{"compound": "Ca₄P₆N₁₂S", "space_group": "I4̄3m, #217", "method": "r²SCAN", "heat capacity at 50 K and constant volume [J/(mol K)]": 44, "heat capacity at 100 K and constant volume [J/(mol K)]": 129, "heat capacity at 200 K and constant volume [J/(mol K)]": 264, "heat capacity at 298 K and constant volume [J/(mol K)]": 354, "heat capacity at 600 K and constant volume [J/(mol K)]": 485, "heat capacity at 1000 K and constant volume [J/(mol K)]": 536}
{"compound": "Nb₂CrMn₃Ir₆", "space_group": "C2/m, #12", "method": "PBEsol+DMFT", "coefficient of the T-linear term in the electronic heat capacity [mJ/(mol K²)]": 100.48}
{"compound": "Mn₃Pd₂₀P₆", "space_group": "Fm3̄m, #225", "method": "r²SCAN", "S_vib at 50 K [J/(mol K)]": 139, "S_vib at 100 K [J/(mol K)]": 392, "S_vib at 200 K [J/(mol K)]": 780, "S_vib at 298 K [J/(mol K)]": 1044, "S_vib at 600 K [J/(mol K)]": 1531, "S_vib at 1000 K [J/(mol K)]": 1897}
{"compound": "Bi₂SiO₅", "space_group": "Cmc2₁, #36", "method": "r²SCAN", "S_vib at 50 K [J/(mol K)]": 21.6, "S_vib at 100 K [J/(mol K)]": 60.0, "S_vib at 200 K [J/(mol K)]": 128.0, "S_vib at 298 K [J/(mol K)]": 183.2, "S_vib at 600 K [J/(mol K)]": 300.8, "S_vib at 1000 K [J/(mol K)]": 396.8}
{"compound": "Mn₃Fe", "space_group": "I4/mmm, #139", "method": "PBEsol+DMFT", "coefficient of the T-linear term in the electronic heat capacity [mJ/(mol K²)]": 28.204}
{"compound": "amorphous GeTe₆Se₃", "method": "r2SCAN+rVV10", "remark": "a learned potential made the glass", "vibrational entropy (300 K) [k_B per atom]": 5.77, "vibrational zero-point energy [meV atom⁻¹]": 20.3}
{"compound": "Mg₁₂PdCu₆", "space_group": "Im3̄, #204", "method": "r²SCAN", "energy above the convex hull [meV atom⁻¹]": 91, "cohesive energy [eV/atom]": 2.61, "electronic density of states at the Fermi level N(E_F) [per eV per atom]": 0.26, "bare electronic specific heat coefficient γ [mJ/(mol K²)]": 11.6, "ρ_calc [g/cm³]": 3.88}
{"compound": "Ca₂PdCu", "space_group": "Fm3̄m, #225", "method": "r²SCAN", "energy above the convex hull [meV atom⁻¹]": 93, "cohesive energy [eV/atom]": 3.38, "electronic density of states at the Fermi level N(E_F) [per eV per atom]": 0.52, "bare electronic specific heat coefficient γ [mJ/(mol K²)]": 4.84, "ρ_calc [g/cm³]": 4.76}
{"compound": "InAl", "space_group": "P2₁/m, #11", "method": "r²SCAN", "energy above the convex hull [meV atom⁻¹]": 114, "cohesive energy [eV/atom]": 2.88, "electronic density of states at the Fermi level N(E_F) [per eV per atom]": 0.40, "bare electronic specific heat coefficient γ [mJ/(mol K²)]": 1.88, "ρ_calc [g/cm³]": 5.55}
{"compound": "LaGaTe₂", "space_group": "P2₁/m, #11", "method": "r2SCAN+rVV10", "heat capacity at 50 K and constant volume [J/(mol K)]": 54.4, "heat capacity at 100 K and constant volume [J/(mol K)]": 83.2, "heat capacity at 200 K and constant volume [J/(mol K)]": 95.2, "heat capacity at 298 K and constant volume [J/(mol K)]": 97.6, "heat capacity at 600 K and constant volume [J/(mol K)]": 99.2, "heat capacity at 1000 K and constant volume [J/(mol K)]": 99.6}
{"compound": "Co3Pt5", "space_group": "P4/mmm", "system": "(110) surface, 3.8 Å film", "method": "PBEsol+DMFT", "coefficient of the T-linear term in the electronic heat capacity [mJ/(mol K²)]": 273.92}
{"compound": "Sc₆InSi₂", "space_group": "Immm, #71", "method": "r²SCAN", "energy above the convex hull [meV atom⁻¹]": 40, "cohesive energy [eV/atom]": 4.60, "electronic density of states at the Fermi level N(E_F) [per eV per atom]": 0.68, "bare electronic specific heat coefficient γ [mJ/(mol K²)]": 14.49, "ρ_calc [g/cm³]": 3.81}
{"compound": "UFeGa₅", "space_group": "P4/mmm, #123", "experimental value": "Sommerfeld coefficient = 37.03 mJ/(mol K²)", "method": "r²SCAN", "energy above the convex hull [meV atom⁻¹]": 0.0, "cohesive energy [eV/atom]": 3.79, "electronic density of states at the Fermi level N(E_F) [per eV per atom]": 0.46, "bare electronic specific heat coefficient γ [mJ/(mol K²)]": 7.63, "ρ_calc [g/cm³]": 8.65, "formation energy with SOC [eV/atom]": -0.314}
{"compound": "CaY₂Cu₉", "space_group": "R3̄m, #166", "method": "r²SCAN", "energy above the convex hull [meV atom⁻¹]": 40, "cohesive energy [eV/atom]": 3.93, "electronic density of states at the Fermi level N(E_F) [per eV per atom]": 0.57, "bare electronic specific heat coefficient γ [mJ/(mol K²)]": 16.2, "ρ_calc [g/cm³]": 6.98}
{"compound": "Ca2Mn2N3", "space_group": "C2/m", "method": "r²SCAN", "energy above the convex hull [meV atom⁻¹]": 10, "cohesive energy [eV/atom]": 4.47, "electronic density of states at the Fermi level N(E_F) [per eV per atom]": 0.13, "bare electronic specific heat coefficient γ [mJ/(mol K²)]": 2.17, "ρ_calc [g/cm³]": 4.14}
{"compound": "Ca₃Pd₆Sn₂", "space_group": "Im3̄m, #229", "method": "r²SCAN", "energy above the convex hull [meV atom⁻¹]": 48, "cohesive energy [eV/atom]": 4.11, "electronic density of states at the Fermi level N(E_F) [per eV per atom]": 0.54, "bare electronic specific heat coefficient γ [mJ/(mol K²)]": 14.0, "ρ_calc [g/cm³]": 7.15, "formation energy with SOC [eV/atom]": -0.706}